First-principles data

PET-OMAD-S (machine-learned potential) run on MgZn2Bi2 (P-3m1) finished: volume = 24.9 Å³ per atom
r2SCAN+rVV10 run on Hg2GeF6 (R3m) finished: volume = 19.2 Å³ per atom
r²SCAN run on ReMnB2 (Pmc21) finished: volume = 9.4 Å³ per atom
r²SCAN run on CuGe₃Si (R3̄m) finished: volume = 19.8 Å³ per atom
rev-vdW-DF2 run on Ca₂AgCd (Fm3̄m) finished: volume = 25.9 Å³ per atom
HSE06 run on ScRhTe (F4̄3m), +1.5% biaxial strain in the (001) plane finished: volume = 20.7 Å³ per atom
r²SCAN run on Ti₃Ni₂Pd₂P₄ (Pm) finished: volume = 14.2 Å³ per atom
r²SCAN run on LaRhGe (P4/nmm) finished: volume = 22.0 Å³ per atom
LDA run on GaO (gallium monoxide) (Imm2) finished: volume = 14.9 Å³ per atom
r²SCAN run on ErTaO₄ (erbium tantalate) (C2/c) finished: volume = 12.0 Å³ per atom [experiment: ErTaO4 (P2/c): volume 12.17 Å³/atom (diffraction)]
PBEsol run on CsLiCdTe₂ (I4̄m2) finished: volume = 32.7 Å³ per atom
r²SCAN run on SrRuTeO₆ (P312) finished: volume = 14.2 Å³ per atom